At the r²SCAN+rVV10 level, Be1 Li1 N1 [P4/nmm, No. 129] shows a magnetic moment of 0.00 μB/atom.

At the GGA-PBEsol level, Al2 Ba1 Ga2 [C2/m, No. 12] shows a formation energy of -0.36 eV/atom.

At the r²SCAN+rVV10 with independent particles and HSE06's gap, where absorption reaches 1 per μm level, K2 S11 Si5 [P1, No. 1] (gap: HSE06, wavelength: 589, thickness: 500) shows a photon energy at which absorption reaches 1 per μm of 3.72 eV.

At the r²SCAN level, Cs3YF6 [Pm-3n] shows a density of 3.50 g/cm³, an energy above competing phases of 63 meV/atom and a cohesive energy of 4.65 eV/atom.

According to derived from a calculation of effective masses (r²SCAN on HSE06+D3's structure, without spin-orbit coupling), AsI₃ (arsenous iodide) [R3̄, No. 148] has a ratio of the heavier carrier's mean mass to the lighter one's in r2SCAN of 1.55.

According to r²SCAN, Be3 S4 Zr1 [P3m1, No. 156] has a density of 3.32 g/cm³, an energy above competing phases of 132 meV/atom and a cohesive energy of 4.86 eV/atom.

According to r²SCAN+rVV10, Cd1 In4 Lu2 Sn1 [I4/mmm, No. 139] has a share of sunlight that a flat surface absorbs of 27 %, a plasmonic quality −ε1/ε2 at 633 nm of 0.67, a reflectance at 633 nm of 73 %, a transmittance of daylight through a film 10 nm thick of 17 %, a contrast of the reflectance between polarisations at 633 nm of 0 points and a mean ε2 of the transitions between bands from 800 to 2500 nm of 50.3.

According to r²SCAN+rVV10, from the optical spectrum, Au5 Sr1 [P6/mmm, No. 191] has a plasma energy of the free electrons of 6.19 eV.

At the r²SCAN level, Ce1 Co2 Ni2 Si1 [Amm2, No. 38] shows a largest atomic moment of 1.43 μB, a magnetisation of 0.30 T and a size of the spin polarisation at Fermi level of 50 %.

According to PET-OMat-S (machine-learned potential), Fe3 Ni4 Pd2 Pt3 [Pmm2, No. 25] has a bulk modulus of 80 GPa.

At the r²SCAN level, Ag1 Bi2 [I4/mcm, No. 140] shows a magnetic moment of 0.00 μB/atom.

According to r²SCAN+rVV10, Sr2NBr [R-3m] has a volume of 24.1 Å³/atom. Measurements on it find a volume of 24.37 Å³/atom (diffraction).

According to r²SCAN, Pd4 Y5 [Cmcm, No. 63] has a density of 6.59 g/cm³, a cohesive energy of 4.89 eV/atom and a states at Fermi level of 0.72 per eV per atom.

At the r²SCAN level, α-ditantalum carbide [P3̄m1, No. 164] shows a resistivity from phonons at 300 K (in the basal plane) of 15.22 μΩ cm, a resistivity from phonons at 300 K (along c) of 12.02 μΩ cm, an electron-phonon coupling constant λ of 0.195 and an electrons' mean free path at 300 K of 17.73 nm. When it is measured, the resistivity is 49 μΩ cm (293 K).

At the GGA-PBEsol level, rock-salt ScS [Fm-3m] (+2.4% uniaxial strain along [001]) (remark: doubtful) shows a resistivity at 300 K of 36.6 μΩ cm. Measurements on unstrained ScS (Fm-3m) find a resistivity of 20 μΩ cm (300 K).

At the PBE+D3(BJ) level, a sheet of CdI2-type platinum(IV) selenide (2 layers) shows a mean distance to the nearest neighbour of 2.518 Å, a height between the outermost atoms of 7.602 Å and a mean spacing of the layers of 4.978 Å.

At the GGA-PBEsol level, fluorite cadmium difluoride [Fm3̄m, No. 225] (+2.4% biaxial strain in the (001) plane) shows an electron effective mass of 0.37 m_e. Measurements on unstrained CdF2 (Fm-3m) find an electron mass of 0.4 m_e.

According to GGA-PBE, fcc palladium has a lattice constant a of 3.941 Å, a density of 11.55 g/cm³, a mean distance to the nearest neighbour of 2.787 Å and a shortest distance between two atoms of 2.787 Å. When it is measured, a = 3.88 Å and the density is 12.02 g/cm³ (at STP).

According to r²SCAN, La2 Mn1 O1 Th1 [P4/mmm, No. 123] has a density of 7.59 g/cm³, an energy above competing phases of 152 meV/atom, a cohesive energy of 5.09 eV/atom and a states at Fermi level of 0.82 per eV per atom.

At the HSE level, Bi1 Cl1 F2 [P3̄m1, No. 164] shows a calculated band gap of 3.63 eV.

At the PW91 level, zincite (zinc monoxide) shows a calculated band gap of 0.84 eV. Measurements on it find a band gap of 3.2 eV (300 K).

At the GGA-PBE level, As1 Si1 W1 [P4/nmm, No. 129] shows a density of states within about 0.2 eV of the Fermi level of 0.523 states/eV per atom, a shear modulus (Hill average) of 80.38 GPa, a Young's modulus (Hill average) of 208.2 GPa, an elastic constant C11 of 228.3 GPa, an elastic constant C12 of 148.6 GPa and an elastic constant C13 of 123.1 GPa.

At the GGA-PBE level, antiperovskite La₃InN shows a volume of 27.2 Å³/atom. In experiments on it, the volume is 26.96 Å³/atom (diffraction).

According to GGA-PBEsol, IrCuAl [F-43m] has a lowest optical phonon at the zone centre (negative if imaginary) of 179.5 cm⁻¹.

According to MACE-MPA-0 (machine-learned potential), TiSiC2 [P-4m2] has a shear modulus (Hill average) of 60.32 GPa, a Young's modulus (Hill average) of 161.7 GPa, an elastic constant C11 of 293.8 GPa, an elastic constant C12 of 62.40 GPa, an elastic constant C13 of 140.4 GPa and an elastic constant C33 of 245.4 GPa.

At the r²SCAN level, Ga3 Ge4 P3 [Imm2, No. 44] shows a density-of-states mass of the electrons of 0.65 mₑ, an electron mass in the lightest direction of 0.14 mₑ, an electron mass in the heaviest direction of 0.40 mₑ, an electrons' distance to the next band at their edge of 0.68 eV, a density-of-states mass of the holes of 0.80 mₑ and a hole mass in the lightest direction of 0.09 mₑ.

At the rev-vdW-DF2 level, β-stannous sulfide [Cmcm, No. 63] shows a volume of 24.1 Å³/atom. When SnS (Pnma) is measured, the volume is 24.19 Å³/atom (diffraction).

According to GGA-PBEsol, As1 B2 N1 [P4̄m2, No. 115] has a lowest optical phonon at the zone centre (negative if imaginary) of 305.9 cm⁻¹.

According to HSE, Cs1 O2 Rb1 Sn1 [P2₁/m, No. 11] has a calculated band gap of 2.55 eV.

According to r²SCAN, Cs2 Mn6 O13 [C2/m, No. 12] has a largest spin moment on one atom of 3.120 μB.

According to r²SCAN, Cr1 Li2 Rb3 Te4 [P2₁/m, No. 11] has a volume of 33.2 Å³/atom.

At the r²SCAN level, Tl₂S (dithallium sulfide) [P31m, No. 157] shows an electronic permittivity of 12.03.